compound	symmetry	case	measured	theory	calculated smallest valence-to-conduction band gap at the same k-point [eV]
Ca2AuP	Fm-3m	-	-	M11-L	0.838
AgBiSe2	R3m, rhombohedral	-	-	HSE06	2.128
Fe4TiSi3	P4/mmm, tetragonal	+1% biaxial strain in the (001) plane	-	HSE06	1.064
Cd3HgZn2Te6	P3m1, trigonal	-	-	r2SCAN+D3(BJ)	0.862
NaLu2NbO6	P21/c	-	-	HSE06	5.307
NaAlI4	I-4, tetragonal	on the lattice of CuAlI4	-	r2SCAN+D3(BJ)	4.052
half-Heusler HfPtGe	F-43m, cubic	+2.4% biaxial strain in the (111) plane	-	PBEsol	0.821
kesterite Cu2ZnGeS4	-	-	band gap = 2.25 eV (single crystal, spectroscopic ellipsometry at room temperature)	optB88-vdW	0.408
AlAs	P42/mnm, tetragonal	-	AlAs (F-43m): smallest direct gap = 3.02 eV (at room temperature)	sX-LDA	1.933
Rb4Au2O	C2/m, monoclinic	-	-	HSE06	1.691
ordered MgAs0.5P3.5	P1, triclinic	+2% biaxial strain in the (001) plane, other dimensions held	-	r2SCAN	0.931